Calculated properties

We ran PBE on chromatite (calcium chromate(VI)) and found that its calculated band-gap energy is 2.28 eV.
We ran PBE0@PBE on orthorhombic AlGa2P3 (space group Imm2, No. 44) and found that its calculated band-gap energy is 2.89 eV.
We ran r2SCAN on orthorhombic WRuKO6 (space group Pmmm, No. 47) and found that its calculated band-gap energy is 0.99 eV.
When orthorhombic Re3B (space group Cmcm, No. 63) (-1.5% biaxial strain in the (001) plane) is calculated with PBE, the calculated band-gap energy is 0.00 eV. As measured, unstrained Re3B (Cmcm) has a band gap of 0 eV (a metal, no gap).
We ran r2SCAN on trigonal Sn2Ge5Si5 (space group P3m1, No. 156) and found that its calculated band-gap energy is 0.00 eV.
We ran HSEsol on rhombohedral dialuminum trisulfide (space group R-3c, No. 167) and found that its calculated band-gap energy is 3.34 eV. Experimentally, Al2S3 (wurtzite) has a band gap of 4.1 eV (298 K).
We ran HSE06 on cubic ZrAg3KTe4 (space group P-43m, No. 215) and found that its calculated band-gap energy is 2.36 eV.
We ran PBE+SOC on InTi2C MAX phase and found that its calculated band-gap energy is 0.00 eV. Experiment gives it a band gap of 0 eV (a metal, no gap).
We ran PBEsol on orthorhombic ordered Sn0.5Ge0.5O2 (space group Pmn21, No. 31) and found that its calculated band-gap energy is 0.97 eV.
When tetragonal ordered Mg0.5Hg0.5S (space group P-4m2, No. 115) is calculated with HSE06@PBE, the calculated band-gap energy is 2.12 eV.
We ran HSE06 on the (11-20) surface of Na3Cl2Br (space group P-6m2) (6.0 Å film) and found that its calculated band-gap energy is 5.15 eV.
When tetragonal GaAlAg2Se4 (space group I-4, No. 82) is calculated with WC, the calculated band-gap energy is 0.67 eV.